Al2AgCsCl8 (space group P-3, #147) by HSE → theoretical direct band gap 5.50 eV, theoretical Eg (with SOC) 5.35 eV
K2PtN4O8Cl2 (space group P21/c, #14) by HSE → theoretical direct band gap 3.31 eV, theoretical Eg (with SOC) 3.35 eV, theoretical smallest same-k valence-to-conduction gap with SOC 3.35 eV
Cu(H2PO2)2 (space group P21/c) by HSE → theoretical direct band gap 4.67 eV
TlSrTaS4 (space group P21/m) by HSE → theoretical direct band gap 3.35 eV, theoretical Eg (with SOC) 3.33 eV, theoretical smallest same-k valence-to-conduction gap with SOC 3.33 eV
Rb3LiPb4 (space group Cmcm) by r²SCAN → theoretical direct band gap 0.83 eV, theoretical Eg (with SOC) 0.61 eV
Pb3Li14K2O14 (space group Immm, #71) by HSE → theoretical direct band gap 3.68 eV, theoretical Eg (with SOC) 3.44 eV, theoretical smallest same-k valence-to-conduction gap with SOC 3.70 eV
Cs3Ge2Br3Cl4 (space group Imm2, #44) by HSE → theoretical direct band gap 1.76 eV, theoretical Eg (with SOC) 1.74 eV
Be3P2O8 (space group C2/c, #15) by HSE → theoretical direct band gap 8.73 eV, theoretical Eg (with SOC) 8.60 eV
CdCl2-type CoCl2 by HSEsol → theoretical direct band gap 4.03 eV [measured: optical gap = 3.35 eV (single crystal, charge-transfer absorption edge)]
denningite-type MnTe2O5 by HSE → theoretical direct band gap 3.22 eV, theoretical Eg (with SOC) 3.15 eV
Y2O3 (space group R-3c, #167) by HSE → theoretical direct band gap 6.16 eV, theoretical Eg (with SOC) 6.04 eV [measured: Y2O3 (Ia-3): band gap = 5.6 eV (approximate value); Y2O3 (bixbyite, Ia-3): band gap = 5.5 eV]
BaS2 (space group P63/mmc, #194) by HSE06+D3 → theoretical direct band gap 3.16 eV, theoretical Eg (with SOC) 3.11 eV, mass density 3.42 g/cm3, energy relative to competing phases 205 meV/atom [measured: BaS2 (C2/c): band gap = 2.72 eV (nanostructure, diffuse reflectance); BaS2 (YbS2 type, C2/c): density = 3.84 g/cm³ (single crystal, X-ray density, X-ray diffraction)]
SrBaAsF (space group P21/c, #14) by HSE06+D3 → theoretical direct band gap 2.43 eV, theoretical Eg (with SOC) 2.37 eV, mass density 4.98 g/cm3, energy relative to competing phases 16 meV/atom
NpCl3 (space group P63/m, #176) by HSE → theoretical direct band gap 3.77 eV
PdCoLi4O6 (space group C2, #5) by r2SCAN+U → theoretical direct band gap 1.51 eV
NiPNO5 (space group Pmn21, #31) by HSE → theoretical direct band gap 2.82 eV